formula & method & unit cell volume [Å³] \\
\hline
Eu4Br6O (P63mc, 22 atoms per cell, diffraction) & experiment & 627 \\
AuZn (B2, Pm-3m, Z = 1) & experiment & 30 \\
Mg2SiNi3 (R-3m, hexagonal axes, Z = 3) & experiment & 240 \\
Au4Mn (Ni4Mo type, ordered, I4/m, 10 atoms per cell, X-ray powder diffraction) & experiment & 168 \\
NdCo2Ge2 (ThCr2Si2-type tetragonal, I4/mmm, 10 atoms per cell, 300 K, powder x-ray diffraction) & experiment & 166 \\
NdP2H9O10 (Pnna, Z = 4, diffraction) & experiment & 932 \\
SiO2 (P3221, Z = 3, diffraction) & experiment & 113 \\
K6U2Mo4O21 (P-1, 33 atoms per cell, diffraction) & experiment & 595 \\
ZrCo2 (C15, Fd-3m, Z = 8) & experiment & 336 \\
RbCdCl3 (Pnma, Z = 4, diffraction) & experiment & 538 \\
Mg2GeO4 (spinel, Fd-3m, Z = 8) & experiment & 562 \\
Fe3B2U (CeCo3B2 type, P6/mmm, 6 atoms per cell) & experiment & 66 \\
Sr2MoO4 (I4/mmm, Z = 2, powder X-ray diffraction) & experiment & 197 \\
Sc2O3 (cubic C-type (bixbyite), Ia-3, Z = 16) & experiment & 954 \\
Co(ReO4)2 (trigonal, P-3m1, Z = 1) & experiment & 174 \\
Ba2ZnCu2(SeO)2 (I4/mmm, 18 atoms per cell, 295 K, powder X-ray diffraction) & experiment & 337 \\
NiTe2 (CdI2 type (C6), P-3m1, 3 atoms per cell) & experiment & 68 \\
Al3Ti (tI8, I4/mmm, Z = 2) & experiment & 127 \\
K7CaY2B15O30 (R32, hexagonal axes, 165 atoms per cell, 296 K, diffraction) & experiment & 2260 \\
CuCrO2 (delafossite 3R, R-3m, hexagonal axes, 12 atoms per cell, ceramic, 300 K, hexagonal setting, powder XRD) & experiment & 131 \\
CaCO3 (R-3c, hexagonal axes, Z = 6, diffraction) & experiment & 364 \\
YBa2Cu3O6 (oxygen-deficient perovskite, P4/mmm, Z = 1, single crystal, 298 K, X-ray four-circle diffraction) & experiment & 177 \\
GaN (zincblende, F-43m, 8 atoms per cell) & experiment & 93 \\
YbCu4Al8 (CeMn4Al8 type, I4/mmm, Z = 2) & experiment & 388 \\